First-principles data

Hf7TiO16 [P1] was studied in r2SCAN meta-GGA, where its bulk modulus B_0 equals 159 GPa.
Within r2SCAN+rVV10 and PBEsol+U, rhombohedral CrSiTe3 [R-3] is found to have a ν of the strongest IR band of 364 1/cm, an intensity of the strongest infrared line of 303 km/mol, a total IR intensity of 456 km/mol and a highest LO frequency of the IR-active modes of 368 1/cm.
Within r2SCAN meta-GGA, Ni2Au3Zn4 [C2/m] is found to have a mean imaginary part of the interband dielectric function from 800 to 2500 nm of 24.
Within r2SCAN meta-GGA, hexagonal NbPdSn intermetallic [P63/mmc] is found to have a reflectivity at 450 nm of 45 %, a reflectivity at 550 nm of 45 %, a reflectivity at 633 nm of 46 % and a reflectivity at 650 nm of 48 %.
Within r2SCAN+D4, orthorhombic O20P5Rb3Ti3 [Pca21] is found to have a unit-cell edge length a of 18.275 Å, a b-axis length of 6.306 Å and a c of 14.793 Å. In the lab, it shows a = 18.297, b = 6.304, c = 14.794 Å (orthorhombic, single crystal, 296.15 K, single-crystal XRD, on the paper's own axes).
Within r2SCAN meta-GGA, orthorhombic SrPdTl2 intermetallic [Cmcm] is found to have a Fermi-level density of states g(E_F) in the presence of SOC of 0.47 per eV per atom.
monoclinic palladium silver antimonide (Pd3AgSb) [P21/m] was studied in r2SCAN meta-GGA, where its theoretical band gap in the presence of spin-orbit coupling equals 0.00 eV.
tetragonal Fe5SnAl4 intermetallic [P4/mmm] was studied in DFT (PBEsol), where its ρ_calc equals 6.921 g cm⁻³, its average nearest-neighbor distance equals 2.496 Å, its unit-cell edge length a equals 2.909 Å, its c equals 14.35 Å and its Sn-site bond length averaged over the 8 nearest neighbours equals 2.600 Å.
A nitrogen-on-selenium substitution (N_Se) in hexagonal SeTe2 [P63mc] (in the growth limit that most favours this defect) was studied in r2SCAN+rVV10 with HSE06 band edges, where its defect formation enthalpy with the Fermi energy at midgap equals 3.33 eV.
Within HSE06+D3(BJ), rhombohedral silver zirconium chloride (Ag2ZrCl6) [R-3] (+2% biaxial strain parallel to (0001)) (remark: without LO-TO splitting) is found to have a highest optical phonon frequency at Γ of 330 1/cm.
Within MS2, MgAg2GeSSe3 [Cm] is found to have a theoretical E_g (direct) of 0.657 eV.
PtInGa3 [P21/m] was studied in r2SCAN meta-GGA, where its reflectivity at 450 nm equals 71 %, its reflectivity at 550 nm equals 70 %, its reflectivity at 633 nm equals 69 % and its reflectivity at 650 nm equals 70 %.